Calculated properties

monoclinic Li3YI6 in C2
functional: r2SCAN+U ΔSCF, scaled to measurement
estimated energy of Ce³⁺'s lowest 4f-5d absorption: 3.15 eV

orthorhombic LaSi3N5 in P212121
functional: r2SCAN+U ΔSCF, scaled to measurement
estimated energy of Ce³⁺'s lowest 4f-5d absorption: 3.51 eV

hexagonal GdAlO3 in P63/mmc
functional: PBEsol ΔSCF, scaled to measurement
estimated energy of Ce³⁺'s lowest 4f-5d absorption: 3.03 eV

trigonal CaMg2N2 in P-3m1
functional: r2SCAN+U ΔSCF, scaled to measurement
estimated energy of Ce³⁺'s lowest 4f-5d absorption: 1.92 eV

tetragonal NaGd2Al3Si2O12 in I41/acd
functional: r2SCAN+U ΔSCF, scaled to measurement
estimated energy of Ce³⁺'s lowest 4f-5d absorption: 2.71 eV

Cs2NaGdHF5 in P3m1
functional: r2SCAN+U ΔSCF, scaled to measurement
estimated energy of Ce³⁺'s lowest 4f-5d absorption: 3.01 eV